The first ionization energy is 606 kJ/mol for Cf, 614 kJ/mol for Es, 639 kJ/mol for No and 479 kJ/mol for Lr.